| compound | symmetry | system | functional | result | observed |
|---|---|---|---|---|---|
| B4C | Cm | - | DFT (r2SCAN) | pressure shift rate of the highest-frequency vibrational mode 4.2 cm-1/GPa; Gruneisen parameter of the highest phonon mode 0.64; lowest mode Grüneisen parameter γi, excluding modes below 50 cm-1 -0.74; bulk modulus 245 GPa | B4C (rhombohedral boron carbide, R-3m): bulk modulus = 243 GPa (single crystal, single-crystal synchrotron XRD in diamond anvil cell to 74 GPa) |
| Cs2Cd2OSe2 | C2/m | - | SevenNet-0+D3(BJ) (machine-learned potential) | softest optical mode frequency at q = 0 (negative if unstable) 46.57 cm-1 | - |
| BaMnSO | P21/m | +1% biaxial strain in the (010) plane | PET-OMat-S (machine-learned potential) | volume 22 Å³ per atom | - |
| Ba2SrPbSe4 | P2/m, #10 | - | PET-OMat-S (machine-learned potential) | GH 22.47 GPa; VRH-averaged elastic modulus E 56.45 GPa; ν (Hill average) 0.256; isotropic aggregate VP 3.557 km s⁻¹; polycrystalline shear wave velocity 2.038 km s⁻¹; Debye temperature derived from elastic moduli 208.1 K | - |
| TlSb4F13 | I-4, #82 | - | DFT (r2SCAN) | Tl 6s orbital occupancy per atom 2.0; band center ε_6s − E_VBM of occupied Tl states -1.32 eV; Tl 6p orbital occupancy per atom 0.3; band center ε_6p − E_VBM of occupied Tl states -3.32 eV; Sb 5s orbital occupancy per atom 1.7; band center ε_5s − E_VBM of occupied Sb states -4.82 eV | - |
| Ba3Sb2P | P-62m | - | DFT (r2SCAN) | bulk modulus B0 32 GPa | - |
| BiSbO4 | P21/c, #14 | - | DFT (r2SCAN) | electron band mass 0.40 mₑ | - |
| MoAl5 | P6322, #182 | In on the Al site (site 2 of 3), site fraction 1/30 | PET-OMat-S (machine-learned potential) | ΔE_sub 1.3 eV | - |
| Y2Bi4S9 | P-3c1, #165 | - | r²SCAN shifted to the HSE06 gap+SOC | ordinary refractive index at 589 nm 4.14; refractive index n in the crystallographic c direction at λ = 589 nm 4.31 | - |
| Sr2NiAs3 | Fmmm, #69 | - | DFT (r2SCAN) | unscreened Drude plasma frequency ħω_p 2.79 eV; minimum Drude plasma frequency over polarization directions 1.22 eV; energy of the lowest-lying plasmon 13.33 eV; absorptance averaged over the solar spectrum in the opaque limit 57 %; luminous transmittance of a 10 nm thick film 29 %; hyperbolic window width 0.00 eV | - |
| AlAs0.0625P0.1875Sb0.75–Al0.875Ga0.125As0.3125Sb0.6875 heterointerface on a (001) GaSb substrate | - | - | HSE06+SOC | band offset CBM(second layer) − CBM(first layer) 0.129 eV; band offset VBM(first layer) − VBM(second layer) -0.049 eV; calculated Eg(first layer) 1.244 eV; calculated Eg(second layer) 1.323 eV | - |
| K3TcO4 | Pmn21, #31 | - | DFT (r2SCAN) | electron band mass 9.70 mₑ | - |